Computed values

MgMn2Rh3 [P4/mmm], neutral Rh_Mn, supercell of 24 atoms; DFT-PBEsol (remark: doubtful); total spin magnetic moment of the cell 27.54 μ_B
CuIn3P2Te2 [P-4m2]; r2SCAN+rVV10 and r2SCAN; elastic constant C11 104 GPa; elastic constant C12 30.0 GPa; elastic constant C13 49.4 GPa; elastic constant C33 84.2 GPa; elastic constant C44 35.6 GPa; elastic constant C66 17.1 GPa
Rb2NaIrBr6 [P-3m1], (10-10) facet, film thickness 12.7 Å; hybrid DFT (HSE06); surface ionization potential 5.85 eV
TaPt3Al2 [P4/mmm]; DFT (r2SCAN); g(E_F) 0.54 per eV per atom
MgV2O5 [Cmcm], at a pressure of 3 GPa; DFT (r2SCAN); lattice parameter a 3.654 Å; lattice constant b 9.890 Å; unit-cell parameter c 10.88 Å; ρ_calc 3.482 g/cm³; mean nearest-neighbor separation 1.796 Å; minimum first-shell distance around Mg 2.002 Å; vs experimental value: MgV2O5 (Cmcm): a = 3.692 Å (X-ray diffraction, on the paper's own axes)
BiNbO4 [P2/c]; DFT (r2SCAN); V/N 13.2 Å³/atom; vs experimental value: BiNbO4 (P-1): volume = 13.55 Å³/atom (diffraction)
Pd0.492Pt0.508 [Fm-3m], randomly mixed alloy; DFT (r2SCAN); V/N 15.1 Å³/atom
Rb3La2UTe6 [C2/m]; r2SCAN+rVV10 shifted to the HSE06 gap; refractive index n (λ → ∞) 2.38; ion-clamped dielectric constant 5.66; refractive index at a wavelength of 589 nm 2.37; optical birefringence (λ → ∞) 0.179; 589 nm birefringence 0.037; direct absorption edge (α = 1 μm⁻¹) 1.46 eV
FeScTeO6 [P4_2nm]; r2SCAN+U; bulk modulus B 195 GPa
YCuO2 [P2/c]; r2SCAN+U; calculated VBM–CBM gap 2.36 eV; vs experimental value: YCuO2 (phase not stated): optical gap = 3.5 eV
HfZrNi2Au [Cmmm], +2% (001) biaxial strain, out-of-plane dimension fixed; DFT (r2SCAN) (remark: doubtful); D(E) averaged from about 0.2 eV below to about 0.2 eV above E_F 0.590 states/eV per atom; strain-induced change in total energy 14.09 meV per atom
Ag4P2S7 [C2/c], p-type carriers; r2SCAN+SOC; thermopower at 300 K for a doping level of 1e+18 cm⁻³ 609 μV/K; thermopower at 300 K for a doping level of 1e+19 cm⁻³ 411 μV/K; thermopower at 300 K for a doping level of 1e+20 cm⁻³ 218 μV/K; thermopower at 300 K for a doping level of 1e+21 cm⁻³ 54 μV/K
tetragonal AgTaF6(001)/ferroelectric orthorhombic ZrO2(100) junction; r2SCAN+rVV10; interfacial work of separation 1.58 J/m²; shortest interatomic distance across the interface 1.94 Å; interface dipole -0.188 eV
NbIrSi [F-43m], lattice parameters set to NbIrGe values; DFT-PBEsol; lowest ω_opt(Γ) (< 0 if imaginary) 220.9 cm^-1
La7IrPt4 [Cm]; DFT (r2SCAN); ħω_p 2.27 eV; Fermi-surface rms average of v_F 2.92 ×10⁵ m/s; electrical resistivity times electron MFP 29.8 ×10⁻¹⁶ Ω m²; smallest principal plasma frequency 2.05 eV; maximum plasma energy ħω_p 2.51 eV; ρ_0λ along the best axis 25.0 ×10⁻¹⁶ Ω m²
CrP2S7 [C2], evaluated at temperature T = 300 K; r2SCAN+rVV10 (remark: metallic, and in good metals electrons carry most of the heat; the lattice part leaves out scattering by electrons, so may be too high); lattice contribution to the thermal conductivity parallel to a 1.7 W/m-K